Compound  Symmetry  Case  Theory  Remark  Result  measured
RaMg2RuH8  P42/mmc  -  r2SCAN meta-GGA  -  energy above the hull (EAH) 0.0 meV/atom; cohesive energy per atom 2.98 eV/atom; density 4.65 g/cm³; ΔHf (incl. SOC) -0.487 eV/atom  -
amorphous Bi44Te56 oxide  -  -  r²SCAN+rVV10  a learned potential made the glass; this method failed its lab check; its conductivities tend to be low  κAF at 600 K 0.527 W m-1 K-1  -
Mg5SSe3Te  R3m, No. 160  -  DFT (PBEsol)  -  lowest optical-branch frequency at the BZ center (negative for an imaginary mode) 28.29 cm^-1  -
CoAs/GaN(000-1) interface  -  -  r²SCAN with HSE06 band edges  this method failed its lab check  Schottky barrier Φn 1.08 eV; Schottky barrier Φp 2.07 eV  -
CsSrRuCl6  P312, No. 149  -  r²SCAN+rVV10  -  energy above the hull (EAH) 111 meV/atom; cohesive energy per atom 3.72 eV/atom; density 2.89 g/cm³  -
Cd in Ir at 550 K  -  -  r2SCAN meta-GGA  -  grain boundary segregation free energy -0.784 eV; solute segregation energy at the strongest trapping site -1.270 eV; excess volume per solute atom 3.948 Å^3  -
NbNiAs  P-62m, No. 189  keeping the MoNiAs lattice  TASK  -  DOS within ~0.2 eV of EF 0.514 states/eV per atom  -
Nb6MnMg  Pm-3, No. 200  -  r2SCAN meta-GGA  doubtful  DOS within ~0.2 eV of EF 0.602 states/eV per atom  -
In2SnSe  I-42d  -  r²SCAN+rVV10  -  formation enthalpy -0.28 eV/atom  -
Ra2PtPuO6  Fm-3m, No. 225  -  HSE06 hybrid DFT  -  theoretical band gap Eg 2.71 eV  -
Nb3H2  C2/m, No. 12  -  r2SCAN meta-GGA  -  average volume per atom 11.9 Å³ per atom  -
Ba2Ag2HfSe5  C2/m  -  HSE06+SOC  -  Seebeck coefficient along the most conductive principal axis at 600 K without doping -178 uV/K; Seebeck coefficient along the most conductive principal axis at 900 K without doping -208 uV/K; intrinsic Seebeck coefficient along the second most conductive axis at 600 K 528 uV/K; intrinsic Seebeck coefficient along the second most conductive axis at 900 K 411 uV/K; thermoelectric power of the undoped crystal along its least conducting principal axis at 600 K -83 uV/K; thermoelectric power of the undoped crystal along its least conducting principal axis at 900 K -55 uV/K  -
CuIn2S4  I-4  at 300 K  r2SCAN meta-GGA  metallic, and in good metals electrons carry most of the heat; the lattice part leaves out scattering by electrons, so may be too high  lattice thermal conductivity 3.7 W m-1 K-1; monoisotopic lattice thermal conductivity 3.7 W m-1 K-1; polycrystalline lattice thermal conductivity (100 nm grain size) 2.3 W m-1 K-1; thermal diffusivity of the lattice 2.3 mm²/s; constant-volume heat capacity 1.63 MJ/(m³ K); heat-capacity-weighted anharmonic linewidth-to-frequency ratio in percent 1.9  -
SrTiVO5  C2/c, No. 15  (110) face, O-terminated, with SrV beneath  r2SCAN meta-GGA  -  isotropic part of the surface stress tensor (positive for tension) 1.8 N/m  -
hexagonal TaB2  -  -3% axial strain in the [11-20] direction  rMS-RPBEl  -  DOS within ~0.2 eV of EF 0.337 states/eV per atom; average vF 8.787 10⁵ m/s; total energy per atom referenced to zero strain 14.64 meV/atom; uniaxial stress σ (positive in tension) -17.11 GPa  -
BaZnO2  R-3m, No. 166  -  rigid-ion Morse (force field)  doubtful: it relaxed to a cell whose proportions differ from the given one's by over 8%  average volume per atom 22.8 Å³ per atom  BaZnO2 (P3121): volume = 16.84 Å³/atom (diffraction)
Pb4SnSe4Te  Cm  neutral Sn interstitial, 30-atom cell, from the pure elements  SevenNet-l3i5 (machine-learned potential)  -  defect formation enthalpy ΔHf 1.63 eV  -
KRhSe2  R3m  +3% biaxial strain in the (0001) plane  rev-vdW-DF2  -  lowest optical-branch frequency at the BZ center (negative for an imaginary mode) 99.08 cm^-1  -
SrAu2SnSe4  I222, No. 23  positive charge carriers (holes)  HSE06+SOC  -  Seebeck coefficient α for a doping density of 1e+18/cm³ at 600 K 520 uV/K; Seebeck coefficient α for a doping density of 1e+19/cm³ at 600 K 324 uV/K; Seebeck coefficient α for a doping density of 1e+20/cm³ at 600 K 140 uV/K  -
Sr3NiNb2O9  P-3m1, No. 164  -  MACE-MPA-0 (machine-learned potential)  -  elastic modulus C44 70.16 GPa; ν_VRH 0.281; polycrystalline longitudinal sound velocity 6.579 km s⁻¹; aggregate shear-wave velocity VS 3.630 km s⁻¹; θD from the mean sound velocity 509.0 K  -
Sc3Rh4Zn  R-3m, No. 166  -  PET-OMat-S (machine-learned potential)  -  lowest optical-branch frequency at the BZ center (negative for an imaginary mode) 103.5 cm^-1  -
Pb2RuCl8  C2/m, No. 12  -  r²SCAN+rVV10  -  mean Bader charge on lead atoms 1.37 e; mean Bader charge on ruthenium atoms 1.41 e; mean Bader charge on chlorine atoms -0.52 e  -
ErAu  Cmcm, No. 63  -  r2SCAN meta-GGA  -  number of 5d electrons per erbium atom in filled states 2.2; normalized first moment of the occupied Er 5d projected density of states about EF -2.61 eV; number of 5d electrons per gold atom in filled states 9.5; normalized first moment of the occupied Au 5d projected density of states about EF -5.33 eV  -
Si3PCl  C2/m, No. 12  -  r²SCAN+rVV10  -  density 2.27 g/cm³; energy relative to competing phases 51 meV/atom; cohesive energy per atom 4.26 eV/atom  -